First-principles data

DFT-r2SCAN predicts that TiSn3S8 (No. 166) (biaxially strained by +1% in the (11-20) plane) has a volume per atom of 23.2 Å3/atom.
DFT-r2SCAN predicts that Sr4YSc7O16 (No. 6) (under 2 GPa pressure) has a volume per atom of 12.6 Å3/atom.
DFT-r2SCAN predicts that chalcopyrite MgSiN2 (No. 122) has a volume per atom of 10.6 Å3/atom.
DFT-r2SCAN gives Li2PbMgO4 (No. 119) a volume per atom of 10.4 Å3/atom.
In the lab, TiO2 (P42/mnm) shows a volume of 10.41 Å³/atom (diffraction). MACE-MPA-0+D3(BJ) (machine-learned potential) predicts that TiO2 (No. 59) has a volume per atom of 11.7 Å3/atom.
r²SCAN+rVV10 gives Sb2AsTe (No. 166) a volume per atom of 27.3 Å3/atom.
DFT-PBEsol predicts that Sc2NiAg (Fm-3m) has a volume per atom of 17.3 Å3/atom.
DFT-r2SCAN predicts that MnCo2In (No. 225) (remark: doubtful: the cells may be in different spin or electronic states, so their differences needn't come from the stated change) has a volume per atom of 13.5 Å3/atom.
In the lab, MnS2 (Pa-3) shows a volume of 18.76 Å³/atom (diffraction). RPBE predicts that hauerite (MnS2) (Pa-3) has a volume per atom of 19.1 Å3/atom.
DFT-r2SCAN predicts that Ag2Cd4InGaSe8 (No. 38) has a volume per atom of 27.7 Å3/atom.
r²SCAN+rVV10 predicts that CsRbSn2O3 (No. 166) has a volume per atom of 24.2 Å3/atom.
DFT-r2SCAN predicts that Ga2Al2GeO8 (No. 12) has a volume per atom of 10.2 Å3/atom.
DFT-r2SCAN gives RbC (Immm) a volume per atom of 30.4 Å3/atom.
DFT-HSE06 predicts that Ni16InTi7O32 (P-43m) has a volume per atom of 10.4 Å3/atom.
DFT-r2SCAN predicts that Yb2HgO4 (No. 12) has a volume per atom of 14.2 Å3/atom.
PET-OMat-S (machine-learned potential) predicts that Lu2TeS (No. 160) has a volume per atom of 23.3 Å3/atom.